First-principles data

Crystal	Space group	Case	Functional	Remark	Result	experiment
PdVSiO5	Cmme	-	r²SCAN+U	-	formation enthalpy -2.14 eV/atom	-
Li2Rh2Se3S	P3m1	temperature: 300, bands: hse06, carriers: holes, doping: 19	strained cells' stresses (r²SCAN)	-	longitudinal modulus used as AMSET input 114 GPa	-
LiCuO	P63/mmc	-	r2SCAN	-	calculated band gap 1.11 eV	-
SrCdC4	Fmmm	-	r2SCAN	-	solar absorptivity of a planar surface 45 %; Q_LSP (−ε′/ε″) at 633 nm 0.70; reflectance at 633 nm 56 %; 633 nm reflectivity contrast between light polarizations 47 points; E_p,mid/E_p,max of the three principal plasma energies 0.99; T_vis (daylight, 10 nm thick film) 54 %	-
CeNi2Si2	I4/mmm	-	r2SCAN	-	largest local moment 0.51 μB; J_s 0.08 T; magnitude of the spin polarization at the Fermi level 7 %; energy by which FM order is favored over the best competing order 4.5 meV per magnetic atom	-
RbAu	P4_2/mmc	-	r2SCAN	-	formation enthalpy -0.23 eV/atom	-
EuSe2	Fddd	-	the free ion's multiplets	-	μ_eff (free f ion, 300 K) 7.9 μB	-
LaPd2Ge2	I4/mmm	-	PBEsol	without LO-TO splitting	highest phonon wavenumber at q = 0 (without LO–TO splitting) 229 1/cm	-
GaAl3N4	I-42m	-	PBEsol on HSE06 bands + spin-orbit coupling	-	hole mobility within the (001) plane at 300 K 31.37 cm2/V·s; hole mobility along the c axis at 300 K 29.55 cm2/V·s; mean in-plane hole mobility at 300 K (plane of strain) 30.46 cm2/V·s; 300 K hole mobility in the direction normal to the strained plane 31.37 cm2/V·s	-
Sc2InAlO6	P-6m2	-	vdW-DF-cx	-	calculated direct band gap 2.687 eV	-
Ga4GeSiS4	R3m	-	r²SCAN+rVV10	-	atomic volume 21.7 Å³/atom	-
SnGeS3Se	P1	-	PBEsol	-	frequency of the highest optical mode at Γ in the computed cell 389.4 1/cm; ΔE_mix vs. C2 Sn2S3Se and C2 Ge2S3Se -3.941 meV atom⁻¹	-
scheelite-type TlTcO4	-	-	r²SCAN+rVV10, under hydrostatic pressure	-	hydrostatic bulk modulus 30 GPa	-
Tl2Pd3Se4	Fmmm	-	r²SCAN+rVV10	-	min. optical phonon freq. 14 1/cm; highest Γ-point phonon frequency including LO–TO splitting 251 1/cm	-
ScRh6As4	P-6m2	-	r2SCAN	-	ρ 9.54 g/cm3; energy above the convex hull of competing phases 22 meV atom⁻¹; atomisation energy per atom 5.07 eV/atom; total density of states (TDOS) at E_F 0.50 per eV per atom	-
Pt2SBr2	I-4m2	-	r2SCAN	-	electronic contribution to the dielectric constant from r2SCAN 7.73	-
wurtzite BeS	P6_3mc	-	PBE	-	calculated band gap 4.80 eV	BeS (F-43m): band gap = 5.5 eV
YRhO3	Pnma	-	r2SCAN	-	formation enthalpy -2.44 eV/atom	-
wurtzite CuI	-	-	PBEsol	-	calculated direct band gap 1.237 eV	CuI (γ, F-43m): band gap = 3.1 eV (direct)
zinc-blende GaP	F-43m	-	HSE06	-	magnetic moment 0.00 μ_B/atom	-
LuCd2NbO6	R-3	-	HSE06	-	calculated band gap 4.30 eV	-
HfGeSe	P4/nmm	-	r2SCAN	-	ρ 9.70 g/cm3; energy above the convex hull of competing phases -28 meV atom⁻¹; atomisation energy per atom 5.30 eV/atom; total density of states (TDOS) at E_F 0.11 per eV per atom	density = 9.8 g/cm³ (tetragonal, X-ray density from lattice parameters)
CsAgZnTe2	Cmme	-	r²SCAN+rVV10	-	atomic volume 31.3 Å³/atom	-
Cs2PbMnF6	R-3m	-	r²SCAN+U	-	ρ 5.60 g/cm3; energy above the convex hull of competing phases 12 meV atom⁻¹	-
chalcopyrite CdSnAs2	-	-	HSE06	-	calculated band gap 0.28 eV	band gap = 0.26 eV (chalcopyrite, 298 K)
BaSrRu2O6	I4/mmm	-	r2SCAN	-	magnetic moment 0.42 μ_B/atom	-
CsBi	P4_122	-	PBE	-	magnetic moment 0.00 μ_B/atom	-
zinc-blende InP	F-43m	+2% uniaxial strain along [111]	LDA	without LO-TO splitting	highest phonon wavenumber at q = 0 (without LO–TO splitting) 302 1/cm	unstrained InP (zincblende, F-43m): highest zone-centre phonon = 308.2 cm⁻¹ (4.2 K, quoted from earlier work)
Ac2Al2I	R-3m	-	r2SCAN	-	smallest principal value of the phonon-limited resistivity tensor at 300 K 20.77 uOhm cm; electrical resistivity anisotropy ratio (max/min) 5.91; electrical resistivity due to phonon scattering at 77 K, calculated with Ziman's formula and the r2SCAN functional 5.51 uOhm cm; temperature coefficient of the phonon-limited resistivity at 300 K in r2SCAN 0.354 % per K; electron transport lifetime τ_tr at 300 K (Drude model, r2SCAN) 17.6 fs; r2SCAN plasma frequency 3.11 eV	-
LaOs3Al2	P6/mmm	-	r2SCAN	-	ρ 11.93 g/cm3; energy above the convex hull of competing phases 114 meV atom⁻¹; atomisation energy per atom 6.18 eV/atom; total density of states (TDOS) at E_F 0.69 per eV per atom	-
Li2MnCl4	Fd-3m	-	r²SCAN+U+rVV10	-	ρ 2.46 g/cm3; energy above the convex hull of competing phases 29 meV atom⁻¹	-
BiRhS	P2_13	-	HSE06	-	calculated smallest direct band-gap energy E_g,dir 1.31 eV	-